* Cd3Hg2S4Te (Imm2), +3% biaxial strain in the (100) plane: r²SCAN mean atomic volume 28.3 Å3/atom
* Al3B5N8 (P-6m2), at 8 GPa: r²SCAN+D3(BJ) mean atomic volume 9.6 Å3/atom
* C5FeO5 (C2/c), at 4 GPa: MACE-MPA-0+D3(BJ) (machine-learned potential) (remark: doubtful: it relaxed to a cell whose proportions differ from the given one's by over 8%) mean atomic volume 13.3 Å3/atom; vs measured: C5FeO5 (C2/c) at ambient pressure: volume = 16.01 Å³/atom (diffraction)
* TlScO2 (Ima2): MACE-MPA-0 (machine-learned potential) mean atomic volume 19.0 Å3/atom
* Sr3Pb3Cu3O8Cl (Pm): r²SCAN+rVV10 mean atomic volume 15.9 Å3/atom
* LuNiC2 (Amm2): MS2 mean atomic volume 11.4 Å3/atom
* Au12In5Ga2 (C2/m): r²SCAN mean atomic volume 19.6 Å3/atom
* CuPtAl2 (Cmmm): vdW-DF-cx mean atomic volume 13.8 Å3/atom
* SrPdIn6 (P4/mmm): r²SCAN+rVV10 mean atomic volume 25.6 Å3/atom
* CuCo2O3(OH) (P21/m): r²SCAN+U mean atomic volume 8.8 Å3/atom
* Ir2Sn2SeS (Pc), under biaxial strain of +2.4% in the (010) plane: r²SCAN mean atomic volume 20.3 Å3/atom
* Li2YScAg2In2 (P-4m2): r²SCAN mean atomic volume 19.3 Å3/atom
* FePtP (P4/nmm): r²SCAN mean atomic volume 13.1 Å3/atom
* Sr2Sb2O2S3 (C2/m), +1.2% biaxial strain in the (001) plane: MACE-MPA-0 (machine-learned potential) mean atomic volume 22.9 Å3/atom
* Cs2KRbAg2Sb2 (Pm): r²SCANh mean atomic volume 39.6 Å3/atom
* Rb4PtAs2 (R-3m), at 1.5 GPa: PBEsol mean atomic volume 35.9 Å3/atom
* CoPd3 (P4/mmm): HSE06 mean atomic volume 14.6 Å3/atom
* MgZrSb (I4/mmm): r²SCAN mean atomic volume 23.5 Å3/atom
* Ag8Al (I4/mmm): r²SCAN mean atomic volume 17.0 Å3/atom
* Ti4CoSn (P4/mcc): r²SCAN mean atomic volume 17.1 Å3/atom
* ZrNi6Al6 (Immm): r²SCAN mean atomic volume 13.0 Å3/atom
* K2EuBr4 (Pbam): r²SCAN+rVV10 mean atomic volume 35.1 Å3/atom
* SrCd2Ga2 (I4/mmm): LDA mean atomic volume 21.8 Å3/atom
* Y2ScGa9 (P4/mmm): r²SCAN mean atomic volume 18.4 Å3/atom
* CoPtNi5 (R3m): MACE-MPA-0 (machine-learned potential) mean atomic volume 11.9 Å3/atom
* Nb5W (Cmmm): PET-OMat-S (machine-learned potential) mean atomic volume 17.9 Å3/atom
* Sc2GaP (Cmcm): r²SCAN mean atomic volume 19.5 Å3/atom
* Y2SiTe (C2/m): HSE12 mean atomic volume 27.0 Å3/atom
* C4H16As2N2O8 (P21/c): r²SCAN+rVV10 mean atomic volume 8.4 Å3/atom; vs measured: volume = 8.99 Å³/atom (293 K, diffraction)
* AgIn5 (I4/mcm): PET-MAD-S 1.6 (machine-learned potential) mean atomic volume 24.7 Å3/atom
* CaAg2GeSe4 (I222): r²SCAN+rVV10 mean atomic volume 24.4 Å3/atom
* Mg4Se3S (Pmn21): r²SCAN+rVV10 mean atomic volume 25.1 Å3/atom